Rb2AuH [Cmcm, no. 63] was studied in r2SCAN+rVV10, where its elastic constant (C44) equals 6.9 GPa, its elastic constant (C55) equals 12.6 GPa and its elastic constant (C66) equals 6.4 GPa.

A randomly substituted solid solution of Sr3Si0.25Ge0.75O [Pnma, no. 62] was studied in r2SCAN+rVV10, where its mixing energy equals 0.0 meV/atom, its interaction parameter equals 0.000 eV per shared site, its density equals 4.45 g/cm³ and its volume above Vegard's law equals 0.0 %.

Mn3FeB3 [Cmcm, no. 63] was studied in DFT-PBE, where its volume equals 9 Å³ per atom.

Within DFT-r2SCAN, sodium tetrathiostannate (Na4SnS4) [P-421c, no. 114] is found to have a hole mass (in the ab plane) of 1.3 m_e and a hole mass (along c) of 2.0 m_e.

Within DFT-r2SCAN, KTaB2O6 [Pmn21, no. 31] is found to have a quadrupole coupling size (Ta) of 1206 MHz, a highest NQR line (Ta) of 256 MHz, a field gradient Vzz (B) of 2.63 ×10²¹ V/m², a field gradient's asymmetry (B) of 0.25, a quadrupole coupling size (B) of 2.58 MHz and a highest NQR line (B) of 1.30 MHz.

CsCeCdSe3 [Cmcm, no. 63] (at 300 K) was studied in r2SCAN+rVV10, where its cubic forces at classical thermal displacements percent of harmonic equals 22, its four phonon percent of heat carrying phonons scattering equals 16 and its tunnelling percent of conductivity equals 7.

Cr2Ti5O13 [P-1] was studied in DFT-HSE06, where its calculated band gap equals 2.8 eV.

antiperovskite Ni3GaC was studied in BLYP, where its density of states within about 0.2 eV of the Fermi level equals 0.535 states/eV per atom.

Within DFT-r2SCAN, Zn3WN4 [I-42m, no. 121] (at 600 K) is found to have a lattice thermal conductivity within one 100 nm grain (a) of 10 W/(m K), a lattice thermal conductivity within one 100 nm grain (b) of 10 W/(m K) and a lattice thermal conductivity within one 100 nm grain (c) of 9.4 W/(m K).

Within r2SCAN+D3(BJ), Cu2Se [C2/m] is found to have a lowest optical phonon at the zone centre (negative if imaginary) of 64.59 cm⁻¹.

the Ca3Ba/amorphous HfSiO4 interface was studied in DFT-r2SCAN (remark: a learned potential made the glass; this method failed a lab check: effective work function on HfO₂), where its effective work function equals 3.67 eV.

Within DFT-r2SCAN, Ti4PbC3 [R-3m, no. 166] is found to have a volume of 13 Å³ per atom.

Within DFT-r2SCAN, Cd2RhNpO8 [Cmmm] is found to have a net magnetic moment of 0.0 μB per atom.

Y2Ir4AlGe3 [P-4m2, no. 115] was studied in DFT-r2SCAN, where its plasma frequency equals 3.91 eV, its rms Fermi velocity equals 4.08 ×10⁵ m/s, its resistivity times mean free path equals 14.8 ×10⁻¹⁶ Ω m², its lowest plasma frequency equals 2.89 eV, its highest plasma frequency equals 4.33 eV and its resistivity times mean free path along best axis equals 12.8 ×10⁻¹⁶ Ω m².

ScN [Fm-3m] was studied in DFT-r2SCAN (remark: a coarse k-mesh leaves it low), where its electronic permittivity equals 10.0. As measured, ScN (Fm-3m) has an electronic permittivity of 8.3 (film, spectroscopic ellipsometry).

the largely disordered Zr3La/amorphous HfSiO4 interface, interfacial oxygen 4.5 nm⁻² was studied in r2SCAN with HSE06 band edges (remark: a learned potential made the glass; doubtful), where its hole barrier equals 5.063 eV.

Within DFT-r2SCAN, Ba2ZnMoN4 [Pmmn] is found to have a field gradient Vzz (Ba) of 24.8 ×10²¹ V/m², a field gradient's asymmetry (Ba) of 0.26, a quadrupole coupling size (Ba) of 142 MHz, a highest NQR line (Ba) of 71.7 MHz, a field gradient Vzz (Zn) of -1.65 ×10²¹ V/m² and a field gradient's asymmetry (Zn) of 0.03.

vanadium tetrafluoride (VF4) [Pbam, no. 55] was studied in r2SCAN+U+rVV10, where its site moments (V) equals 0.77 μB.

Within DFT-r2SCAN, Zr3NiIr2Ga3 [P-62m, no. 189] is found to have an electrons per atom (filled shells, Ga 4s) of 1.2, a band centre from the Fermi level (filled shells, Ga 4s) of -6.89 eV, an electrons per atom (filled shells, Ga 4p) of 2.4 and a band centre from the Fermi level (filled shells, Ga 4p) of -3.02 eV.

Sr2PtH4 [I4/mmm] (+2% biaxial strain in the (001) plane, other dimensions held) was studied in DFT-HSE06, where its lowest optical phonon at the zone centre (negative if imaginary) equals 74.42 cm⁻¹.

TiTeSe4 [C2/m, no. 12] was studied in r2SCAN+rVV10, where its layer ionisation energy equals 5.43 eV, its layer electron affinity equals 5.05 eV, its layer thickness between outermost nuclei equals 3.14 Å, its layer strain when freed equals 0.0 %, its layer spacing in the crystal equals 6.17 Å and its shortest contact between layers equals 3.73 Å.

Within DFT-HSE06, a Li dopant on an Al site paired with a Mg dopant on an Al site in 2H-aluminum nitride (remark: shallow levels aren't counted) is found to have a highest stable charge of 1 e and a lowest stable charge of -3 e.

Within Boltzmann equation in r2SCAN+U, Co2(CO3)(OH)2 [P21/c, no. 14] is found to have a share of the lattice thermal conductivity that is tunnelling between modes at 300 K by the Boltzmann equation in r2SCAN+U of 9.41 % and a mean width of the phonons, as a share of their frequency, at 300 K by the Boltzmann equation in r2SCAN+U of 2.92 %.

Within r2SCAN+rVV10, a LaSF(001)/SiC(110) (F-43m) junction is found to have a work of separation of 0.86 J/m², a shortest distance across of 1.84 Å and an interface dipole of -0.71 eV.